* hexagonal dipalladium silicide, Re atom occupying a Si lattice site (site 2 of 2), 11.1% Re-doped: DFT (r2SCAN) unit cell dimension a 6.654 angstrom, length of lattice vector c 3.354 angstrom, average nearest-neighbor distance at the 9-coordinate dopant site 2.657 angstrom, per-atom volume change ΔV/V_0 1.300 %
* rhombohedral Hf3Zr4TiN8 (hafnium zirconium titanium nitride) (No. 166), Se atom occupying a N lattice site (next to 3 Hf and 3 Zr), 1/16 substitution: DFT (r2SCAN) unit cell dimension a 6.479 angstrom, length of lattice vector c 16.00 angstrom, average nearest-neighbor distance at the 6-coordinate dopant site 2.521 angstrom, per-atom volume change ΔV/V_0 4.490 %
* C16H16N2S4 (P-1), at 2 GPa: HSE06+D3 unit cell dimension a 5.896 angstrom, unit-cell parameter b 7.503 angstrom, length of lattice vector c 8.982 angstrom, density ρ 1.657 g/cm³, mean nearest-neighbor separation 1.197 angstrom, d_min(S–first shell) 1.634 angstrom
* Si7C2Ge5 (C2), Sn substituting for Si (site 4 of 4), 1 in 21: DFT (r2SCAN) unit cell dimension a 11.61 angstrom, unit-cell parameter b 5.241 angstrom, length of lattice vector c 8.234 angstrom, average nearest-neighbor distance at the 2-coordinate dopant site 2.247 angstrom, per-atom volume change ΔV/V_0 1.856 %
* orthorhombic In2GaAl3Sb6 (indium gallium aluminum antimonide) (No. 25): DFT (r2SCAN) unit cell dimension a 4.449 angstrom, unit-cell parameter b 13.35 angstrom, length of lattice vector c 6.293 angstrom
* o-lithium tetrahydroborate: PBE0 unit cell dimension a 7.435 angstrom, unit-cell parameter b 4.369 angstrom, length of lattice vector c 6.451 angstrom
* CrB-type yttrium monosilicide: MS2 unit cell dimension a 4.283 angstrom, unit-cell parameter b 10.510 angstrom, length of lattice vector c 3.815 angstrom; vs measured: a = 4.25 Å (on the paper's own axes)
* cubic intermetallic Ti2NbSn (No. 225): DFT (r2SCAN) unit cell dimension a 6.574 angstrom
* SiC2N4 (Pn-3m): hybrid DFT (HSE06) unit cell dimension a 6.636 angstrom, density ρ 1.229 g/cm³, mean nearest-neighbor separation 1.267 angstrom, average distance between Si and its 4 nearest neighbours 1.674 angstrom
* orthorhombic Sb2Se3 (Pnma): HSE06+D3 unit cell dimension a 12.06 angstrom, unit-cell parameter b 3.962 angstrom, length of lattice vector c 11.55 angstrom, density ρ 5.782 g/cm³, mean nearest-neighbor separation 2.623 angstrom, d_min(Se–first shell) 2.582 angstrom; vs measured: a = 11.775, b = 3.975, c = 11.626 Å (orthorhombic, 300 K, Pnma setting, powder XRD, on the paper's own axes), density = 5.81 g/cm³ (orthorhombic, 298 K)
* tetragonal F4O2Rb2Te (No. 87): DFT (r2SCAN) unit cell dimension a 5.924 angstrom, length of lattice vector c 9.810 angstrom, density ρ 3.921 g/cm³, mean nearest-neighbor separation 2.129 angstrom, d_min(O–first shell) 1.807 angstrom, maximum distance from O to its first-shell neighbors 1.807 angstrom
* NaAsS2 (P21/c): B3LYP (remark: it relaxed far from the starting structure) unit cell dimension a 6.086 angstrom, unit-cell parameter b 11.894 angstrom, length of lattice vector c 5.722 angstrom, ∠(a, c) 87.93 degrees
* monoclinic BeSb2 (beryllium antimonide) (No. 15), Te atom occupying a Sb lattice site (site 2 of 5), 1/32 substitution: DFT (r2SCAN) unit cell dimension a 11.91 angstrom, unit-cell parameter b 11.93 angstrom, length of lattice vector c 9.353 angstrom, average nearest-neighbor distance at the 2-coordinate dopant site 2.495 angstrom, per-atom volume change ΔV/V_0 0.203 %
* rhombohedral SnGe (tin germanide) (No. 166), Si atom occupying a Sn lattice site (next to 4 Ge), 1/16 substitution: DFT (r2SCAN) unit cell dimension a 4.307 angstrom, length of lattice vector c 42.48 angstrom, average nearest-neighbor distance at the 4-coordinate dopant site 2.479 angstrom, per-atom volume change ΔV/V_0 -1.868 %
* Ga5Al2Sb7 (I-4m2): DFT (r2SCAN) unit cell dimension a 4.351 angstrom, length of lattice vector c 42.92 angstrom
* alpha-beryllium sulphate: DFT (LDA) unit cell dimension a 4.429 angstrom, length of lattice vector c 6.864 angstrom; vs measured: a = 4.49, c = 6.9 Å (diffraction)
* corundum-type V2O3 (R-3c): AM05 unit cell dimension a 4.773 angstrom, length of lattice vector c 14.242 angstrom; vs measured: a = 4.99, c = 13.98 Å (karelianite)
* orthorhombic In4Ga3AlN8 (indium gallium aluminum nitride) (No. 35): DFT (r2SCAN) unit cell dimension a 6.683 angstrom, unit-cell parameter b 6.688 angstrom, length of lattice vector c 9.462 angstrom
* tetragonal In4GaP5 (indium gallium phosphide) (No. 82): DFT (r2SCAN) unit cell dimension a 9.187 angstrom, length of lattice vector c 5.817 angstrom, density ρ 4.626 g/cm³, mean nearest-neighbor separation 2.462 angstrom
* laitakarite (Bi4Se3) (No. 166), C atom occupying a Se lattice site (3-fold site), 1/12 substitution: r²SCAN+D3(BJ) unit cell dimension a 4.194 angstrom, length of lattice vector c 41.11 angstrom, average nearest-neighbor distance at the 3-coordinate dopant site 2.285 angstrom, per-atom volume change ΔV/V_0 -2.546 %
* rock-salt scandium monosulphide (No. 225), Se atom occupying a S lattice site, 6.25% Se-doped: DFT (r2SCAN) unit cell dimension a 5.227 angstrom, per-atom volume change ΔV/V_0 1.066 %
* orthorhombic CaAl2Si2O7(OH)2·H2O (No. 63): vdW-DF3-opt2 unit cell dimension a 5.837 angstrom, unit-cell parameter b 8.838 angstrom, length of lattice vector c 13.171 angstrom; vs measured: a = 5.854, b = 8.797, c = 13.139 Å (diffraction, on the paper's own axes)
* rhombohedral B2PSb (No. 160), under 12 GPa: DFT (r2SCAN) unit cell dimension a 3.375 angstrom, length of lattice vector c 16.66 angstrom, density ρ 5.285 g/cm³, mean nearest-neighbor separation 1.982 angstrom, d_min(B–first shell) 1.883 angstrom, maximum distance from B to its first-shell neighbors 2.231 angstrom
* rock-salt AgBr (Fm-3m): DFT-PBE unit cell dimension a 5.840 angstrom; vs measured: a = 5.76 Å
* brownmillerite In2O5Sr2 (No. 46), ε_[001] = +1%, uniaxial: DFT (r2SCAN) unit cell dimension a 15.80 angstrom, unit-cell parameter b 6.054 angstrom, length of lattice vector c 5.895 angstrom, density ρ 5.710 g/cm³, mean nearest-neighbor separation 2.166 angstrom, d_min(In–first shell) 2.026 angstrom; vs measured: In2O5Sr2 (Ima2): a = 15.84, b = 6.049, c = 5.81 Å (diffraction, on the paper's own axes)
* Hf3SSe5 (R3): r²SCAN+D3(BJ) unit cell dimension a 6.460 angstrom, length of lattice vector c 18.52 angstrom, density ρ 7.160 g/cm³, mean nearest-neighbor separation 2.609 angstrom, average distance between Se and its 3 nearest neighbours 2.668 angstrom
* monoclinic nickel diphosphide (No. 15): RPBE unit cell dimension a 6.601 angstrom, unit-cell parameter b 5.639 angstrom, length of lattice vector c 5.662 angstrom, ∠(a, c) 119.31 degrees; vs measured: a = 6.374, b = 5.616, c = 5.629 Å (single crystal, 100 K, single-crystal X-ray diffraction, on the paper's own axes)
* RuOCl2 (Immm): r²SCAN+D3(BJ) unit cell dimension a 3.536 angstrom, unit-cell parameter b 3.643 angstrom, length of lattice vector c 11.37 angstrom, density ρ 4.261 g/cm³, mean nearest-neighbor separation 2.107 angstrom, d_min(O–first shell) 1.822 angstrom; vs measured: a = 3.52 Å (on the paper's own axes)
* orthorhombic intermetallic Fe3Pd3Mn2 (No. 47), -1.6% (001) biaxial strain: DFT (r2SCAN) (remark: not the ground state) unit cell dimension a 3.452 angstrom, unit-cell parameter b 3.877 angstrom, length of lattice vector c 8.295 angstrom, density ρ 8.924 g/cm³, mean nearest-neighbor separation 2.596 angstrom, d_min(Fe–first shell) 2.596 angstrom
* orthorhombic Hf3NiN (hafnium nickel nitride) (No. 63): DFT (r2SCAN) unit cell dimension a 3.263 angstrom, unit-cell parameter b 10.97 angstrom, length of lattice vector c 8.648 angstrom, density ρ 13.05 g/cm³, mean nearest-neighbor separation 2.330 angstrom
* LaFe4Sb12 (Im-3): LAK unit cell dimension a 9.514 angstrom; vs measured: a = 9.14 Å (powder, X-ray diffraction)
* RhPtAl2 (I4/mmm): DFT (r2SCAN) unit cell dimension a 4.054 angstrom, length of lattice vector c 6.712 angstrom, density ρ 10.60 g/cm³, mean nearest-neighbor separation 2.631 angstrom, smallest separation between any rhodium atom and another atom 2.631 angstrom